pyrite-type ZnO2, (2 1 0) facet, a half-occupied layer of O termination above a half-occupied layer of Zn, a half-occupied layer of O and O, from the bulk band edges
functional: hybrid DFT (HSE06)
valence band maximum below the vacuum level: 6.67 eV

PbSe2 (space group Pa-3), (1 1 1) facet, a half-occupied layer of Pb termination above Se, from the bulk band edges
functional: r²SCAN+rVV10
valence band maximum below the vacuum level: 3.58 eV

Ge3(PO4)F3 (space group P1), (1 -1 1) facet, O (out of OF) termination above GeOF, from the bulk band edges
functional: DFT (r2SCAN)
valence band maximum below the vacuum level: 7.38 eV

CoGa2F9 (space group C2/m), (1 1 0) facet, a half-occupied layer of F termination above CoF, from the bulk band edges
functional: hybrid DFT (HSE06)
valence band maximum below the vacuum level: 11.28 eV

zircon-type LuVO4, (1 1 0) facet, 2 O termination above LuV, from the bulk band edges
functional: DFT (r2SCAN)
valence band maximum below the vacuum level: 8.32 eV

Zr2N2O (space group C2/m), (100) surface, 9.5 Å film
functional: r²SCAN+D3(BJ)-ATM
valence band maximum below the vacuum level: 4.32 eV

CaMnGe (space group P4/nmm), (0 0 1) facet
functional: DFT (r2SCAN)
valence band maximum below the vacuum level: 2.24 eV

cubic K3Sb, (1 0 0) facet, a half-occupied layer of K termination above KSb, from the bulk band edges
functional: hybrid DFT (HSE06)
valence band maximum below the vacuum level: 2.08 eV
expt.: K3Sb (phase not stated): surface ionisation energy 2.6 eV (film, photoelectric threshold energy, photoemission threshold)

EuBi2O4I (space group P4/mmm), (102) surface, ending in O over O and EuBi2I, from the bulk band edges
functional: DFT (r2SCAN)
valence band maximum below the vacuum level: 5.82 eV

SrSiAs2, film with its surfaces parallel to the (110) planes, around 10 Å in thickness, indices relative to the ordered structure's axes, outermost As exchanged for Sb
functional: DFT (PBEsol)
valence band maximum below the vacuum level: 4.47 eV

GeF3 (space group Fm-3m), (2 1 0) facet, F termination above F and Ge2F2, from the bulk band edges
functional: hybrid DFT (HSE06)
valence band maximum below the vacuum level: 8.88 eV

HgZn2Te3 (space group Cc), (0 1 0) facet
functional: DFT (r2SCAN)
valence band maximum below the vacuum level: 5.31 eV

Mg2ZnN2 (space group C2/m), (1 0 0) facet, 18.5 Å thick layer
functional: DFT (PBEsol)
valence band maximum below the vacuum level: 4.45 eV

Rb2Sb4S7 (space group P-1), (1 0 -1) facet
functional: r²SCAN+rVV10
valence band maximum below the vacuum level: 4.60 eV

GeS (space group P4/nmm), (1 0 3) facet, S termination above Ge, from the bulk band edges
functional: r²SCAN+rVV10
valence band maximum below the vacuum level: 4.70 eV
expt.: GeS (orthorhombic layered, Pnma): surface ionisation energy 5.74 eV (XPS)

Mn2GeO4, film with its surfaces parallel to the (010) planes, thickness ≈ 14 Å, Mg substituted for the outermost Mn
functional: DFT (r2SCAN)
valence band maximum below the vacuum level: 4.19 eV